Calculated properties

| formula | symmetry | theory | remark | result | experiment |
|---|---|---|---|---|---|
| CuNi2O4 | No. 12 | r²SCAN | - | maximum local magnetic moment 0.92 μ_B; J_s 0.17 T; absolute spin polarisation at the Fermi level 100 % | - |
| Cu3MoO6 | No. 1 | r2SCAN+U | - | maximum local magnetic moment 0.68 μ_B; J_s 0.00 T; energy advantage of parallel spin alignment over the best alternative arrangement -14 meV per magnetic atom | - |
| Zn8PdAl15O32 | No. 12 | r2SCANh | the magnetic order is undecided | maximum local magnetic moment 0.57 μ_B; J_s 0.02 T | - |
| MnRuSn | F-43m | r²SCAN | - | maximum local magnetic moment 3.86 μ_B; J_s 0.00 T; absolute spin polarisation at the Fermi level 0.00 %; energy advantage of parallel spin alignment over the best alternative arrangement -184 meV per magnetic atom | - |
| Sc10Bi3Te3 | No. 189 | r2SCAN+rVV10 | - | maximum local magnetic moment 0.30 μ_B; J_s 0.00 T; absolute spin polarisation at the Fermi level 0.00 %; energy advantage of parallel spin alignment over the best alternative arrangement -10 meV per magnetic atom | - |
| In3WO6 | No. 2 | r2SCAN+U | - | maximum local magnetic moment 1.53 μ_B; energy advantage of parallel spin alignment over the best alternative arrangement -112 meV per magnetic atom | - |
| BaCo2Ge2 | I4/mmm | r²SCAN | - | maximum local magnetic moment 1.30 μ_B; J_s 0.00 T; absolute spin polarisation at the Fermi level 0.00 %; energy advantage of parallel spin alignment over the best alternative arrangement -26 meV per magnetic atom | - |
| HfMnP | No. 62 | revTPSS | - | maximum local magnetic moment 1.88 μ_B; J_s 0.54 T; absolute spin polarisation at the Fermi level 14 %; energy advantage of parallel spin alignment over the best alternative arrangement 29 meV per magnetic atom | saturation moment per atom = 0.6667 μB (orthorhombic TiNiSi-type, 2 K, magnetometry) |
| Fe3Ni24Ge5 | No. 221 | r²SCAN | - | maximum local magnetic moment 3.26 μ_B; J_s 0.63 T; absolute spin polarisation at the Fermi level 52 %; energy advantage of parallel spin alignment over the best alternative arrangement 38 meV per magnetic atom | - |
| Ca2IrO4 | No. 55 | r²SCAN | - | maximum local magnetic moment 0.47 μ_B; J_s 0.00 T; energy advantage of parallel spin alignment over the best alternative arrangement -7.2 meV per magnetic atom | - |
| NbMnSi | P-62m | r2SCAN+rVV10 | - | maximum local magnetic moment 2.79 μ_B; J_s 0.00 T; absolute spin polarisation at the Fermi level 0.00 %; energy advantage of parallel spin alignment over the best alternative arrangement -85 meV per magnetic atom | - |
| NiSbS3 | No. 12 | r2SCAN+rVV10 | - | maximum local magnetic moment 1.33 μ_B; J_s 0.00 T; energy advantage of parallel spin alignment over the best alternative arrangement -29 meV per magnetic atom | - |
| CaLaFeSbO6 | No. 4 | r2SCAN+U | - | maximum local magnetic moment 3.40 μ_B; J_s 0.00 T; energy advantage of parallel spin alignment over the best alternative arrangement -8 meV per magnetic atom | - |
| Ca3Ni8Pt | No. 166 | PBEsol | the magnetic order is undecided | maximum local magnetic moment 0.36 μ_B; J_s 0.00 T; absolute spin polarisation at the Fermi level 0.00 %; energy advantage of parallel spin alignment over the best alternative arrangement -1 meV per magnetic atom | - |
| Pd2InF7 | No. 20 | r²SCAN | - | maximum local magnetic moment 1.39 μ_B; J_s 0.00 T; energy advantage of parallel spin alignment over the best alternative arrangement -66 meV per magnetic atom | - |
| MnRuAs2 | No. 31 | r²SCAN | - | maximum local magnetic moment 3.39 μ_B; J_s 0.59 T; absolute spin polarisation at the Fermi level 68 %; energy advantage of parallel spin alignment over the best alternative arrangement 98 meV per magnetic atom | - |
| GdCd3 | P63/mmc | r²SCAN | - | maximum local magnetic moment 7.26 μ_B; J_s 0.00 T; absolute spin polarisation at the Fermi level 0.00 %; energy advantage of parallel spin alignment over the best alternative arrangement -23 meV per magnetic atom | - |
| CoGaSn2Sb3 | No. 166 | r2SCAN+rVV10 | the magnetic order is undecided | maximum local magnetic moment 0.47 μ_B; J_s 0.01 T; absolute spin polarisation at the Fermi level 56 %; energy advantage of parallel spin alignment over the best alternative arrangement 0.0 meV per magnetic atom | - |
| MgCo2Si4O10F2 | No. 2 | r2SCAN+U+rVV10 | the magnetic order is undecided | maximum local magnetic moment 2.63 μ_B; J_s 0.31 T; energy advantage of parallel spin alignment over the best alternative arrangement 0.0 meV per magnetic atom | - |
| LaPrNi8Ru2 | Pmma | r²SCAN | 4f moments left out | maximum local magnetic moment 0.97 μ_B; J_s 0.38 T; absolute spin polarisation at the Fermi level 35 %; energy advantage of parallel spin alignment over the best alternative arrangement 9 meV per magnetic atom | - |
| IrVO3 | No. 4 | r2SCAN+U | - | maximum local magnetic moment 0.94 μ_B; J_s 0.23 T; absolute spin polarisation at the Fermi level 6 %; energy advantage of parallel spin alignment over the best alternative arrangement 8 meV per magnetic atom | - |
| CrVSbTe3 | No. 62 | r2SCAN+rVV10 | - | maximum local magnetic moment 3.16 μ_B; J_s 0.00 T; absolute spin polarisation at the Fermi level 0.00 %; energy advantage of parallel spin alignment over the best alternative arrangement -11.3 meV per magnetic atom | - |
| Sr2CrTiO6 | No. 65 | r2SCAN+U | - | maximum local magnetic moment 1.65 μ_B; J_s 0.00 T; energy advantage of parallel spin alignment over the best alternative arrangement -2 meV per magnetic atom | - |
| Ca3La2Sb3O14 | No. 12 | r²SCAN | the magnetic order is undecided | maximum local magnetic moment 0.20 μ_B; J_s 0.04 T; energy advantage of parallel spin alignment over the best alternative arrangement 1 meV per magnetic atom | - |
| Ni2MnSe3 | No. 59 | r2SCAN+rVV10 | - | maximum local magnetic moment 3.62 μ_B; J_s 0.00 T; absolute spin polarisation at the Fermi level 0.00 %; energy advantage of parallel spin alignment over the best alternative arrangement -14 meV per magnetic atom | - |
| La2AlTe | C2/m | r²SCAN | - | maximum local magnetic moment 0.11 μ_B; J_s 0.04 T; absolute spin polarisation at the Fermi level 19 % | - |
| Y5Ni3 | No. 63 | r²SCAN | the magnetic order is undecided | maximum local magnetic moment 0.07 μ_B; J_s 0.06 T; absolute spin polarisation at the Fermi level 9 % | - |
| LiCr(PO4)F | P-1 | r2SCAN+U | the magnetic order is undecided | maximum local magnetic moment 2.43 μ_B; J_s 0.41 T; energy advantage of parallel spin alignment over the best alternative arrangement 0.0 meV per magnetic atom | - |
| Co2RuAl | No. 225 | r²SCAN | - | maximum local magnetic moment 1.73 μ_B; J_s 1.12 T; absolute spin polarisation at the Fermi level 30 %; energy advantage of parallel spin alignment over the best alternative arrangement 136 meV per magnetic atom | - |
| SnV2O5 | No. 59 | r2SCAN+U+rVV10 | - | maximum local magnetic moment 0.71 μ_B; J_s 0.00 T; energy advantage of parallel spin alignment over the best alternative arrangement -7 meV per magnetic atom | - |
| BiScIrO6 | No. 150 | r2SCAN+rVV10 | - | maximum local magnetic moment 0.94 μ_B; J_s 0.00 T | - |
| BiCoGeO5 | No. 15 | r2SCAN+U+rVV10 | - | maximum local magnetic moment 2.89 μ_B; J_s 0.00 T; energy advantage of parallel spin alignment over the best alternative arrangement -166 meV per magnetic atom | - |